Calculated properties

C7H11N3O (No. 11) / HSE06 / calculated least direct gap: 5.49 eV / calculated band gap with spin-orbit coupling: 5.43 eV
Cs2ZnPb (No. 63) / HSE06 / calculated least direct gap: 0.69 eV / calculated band gap with spin-orbit coupling: 0.66 eV / calculated least direct gap with spin-orbit coupling: 0.79 eV
CaSb2H2F14 (No. 14) / HSE06 / calculated least direct gap: 7.54 eV / calculated band gap with spin-orbit coupling: 7.53 eV / calculated least direct gap with spin-orbit coupling: 7.54 eV
Cs2KInBr6 (No. 14) / r²SCAN+rVV10 / calculated least direct gap: 3.26 eV
monoclinic Cu2SiS3 (Cc) / HSE06 / calculated least direct gap: 2.48 eV; vs expt.: band gap 2.56 eV (powder)
MnPaO3 (R-3c) / HSE06 / calculated least direct gap: 0.86 eV
ScGaO3 (No. 12) / HSE06 / calculated least direct gap: 5.33 eV / calculated band gap with spin-orbit coupling: 5.33 eV / density: 4.58 g/cm³ / energy above competing phases: -10 meV/atom
NaLi2CeCl6 (No. 146) / r²SCAN+U / calculated least direct gap: 2.15 eV
TeO2 (Pbcn) / HSE06 / calculated least direct gap: 4.49 eV; vs expt.: TeO2 (alpha-TeO2 (paratellurite), P41212): smallest direct gap 3.79 eV (powder, diffuse reflectance spectroscopy)
Rb3Ta3O6(BO3)2 (P-62m) / HSE06 / calculated least direct gap: 4.37 eV / calculated band gap with spin-orbit coupling: 4.14 eV / calculated least direct gap with spin-orbit coupling: 4.35 eV
CsLaZnSe3 (Cmcm) / r²SCAN+rVV10 / calculated least direct gap: 2.57 eV
BaEu2PdO5 (P4/mbm) / HSE06 / calculated least direct gap: 2.34 eV
Cs6TaP4 (No. 186) / HSE06 / calculated least direct gap: 0.20 eV
Ba2PdF6 (No. 64) / HSE06 / calculated least direct gap: 4.13 eV / calculated band gap with spin-orbit coupling: 4.04 eV
C14H14CdN6O3S2 (C2/c) / HSE06 / calculated least direct gap: 4.00 eV / calculated band gap with spin-orbit coupling: 3.99 eV
BaAu2F8 (No. 82) / HSE06 / calculated least direct gap: 4.79 eV / calculated band gap with spin-orbit coupling: 4.60 eV / calculated least direct gap with spin-orbit coupling: 4.60 eV
Sr2MgBi2 (Cmc21) / r²SCAN+rVV10 / calculated least direct gap: 0.99 eV / calculated band gap with spin-orbit coupling: 0.51 eV
Cs2HgO2 (No. 139) / r²SCAN+rVV10 / calculated least direct gap: 2.61 eV / calculated band gap with spin-orbit coupling: 2.44 eV
LaBi3S6 (No. 11) / HSE06 / calculated least direct gap: 2.05 eV
AgInTeSe (No. 9) / HSE06 / calculated least direct gap: 0.92 eV / calculated band gap with spin-orbit coupling: 0.78 eV
ordered Mg0.5Zn0.5Se (No. 62) / r²SCAN+rVV10 / calculated least direct gap: 2.60 eV
C9H5Cl2NO (No. 13) / HSE06 / calculated least direct gap: 3.04 eV / calculated band gap with spin-orbit coupling: 3.04 eV
TaSbO4 (C2/c) / r²SCANh / calculated least direct gap: 3.69 eV / calculated band gap with spin-orbit coupling: 3.58 eV / density: 7.71 g/cm³ / energy above competing phases: 132 meV/atom; vs expt.: TaSbO4 (stibiotantalite, Pna21): density 7.46 g/cm³; TaSbO4 (Pna21): band gap 3.7 eV (powder, diffuse reflectance)
C10H18CoN2O8 (No. 14) / HSE06 / calculated least direct gap: 4.33 eV
Na2CrTi2Se6 (P-1) / HSE06 / calculated least direct gap: 1.26 eV
Ga2AlN3 (Imm2) / GW (G0W0@r²SCAN) / calculated least direct gap: 4.19 eV / quasiparticle weight at valence top: 0.79 / quasiparticle weight at conduction bottom: 0.82 / calculated band gap with spin-orbit coupling: 4.19 eV / calculated least direct gap with spin-orbit coupling: 4.19 eV; vs expt.: Ga2AlN3 (alloy, P63mc): band gap 4.09 eV (film, photoluminescence peak)
orthorhombic barium silicide / HSE06 / calculated least direct gap: 1.41 eV; vs expt.: BaSi2 (Pnma): smallest direct gap 1.39 eV (film, 500 nm, 295 K, direct absorption edge from photocurrent spectrum)
K3Sn(HF2)F6 (No. 15) / HSE06 / calculated least direct gap: 7.81 eV / calculated band gap with spin-orbit coupling: 7.81 eV / calculated least direct gap with spin-orbit coupling: 7.81 eV
marcasite-type ruthenium diphosphide, on the r2SCAN structure / QSGW with the vertex / calculated least direct gap: 1.49 eV
C15H20Cl2SiZr (No. 2) / HSE06 / calculated least direct gap: 3.89 eV / calculated band gap with spin-orbit coupling: 3.84 eV
CsRb2Sb2Cl9 (No. 164) / HSE06 / calculated least direct gap: 2.93 eV / calculated band gap with spin-orbit coupling: 2.55 eV / calculated least direct gap with spin-orbit coupling: 2.74 eV
ZnInGaS4 (No. 82) / HSE06 / calculated least direct gap: 3.05 eV / calculated band gap with spin-orbit coupling: 3.03 eV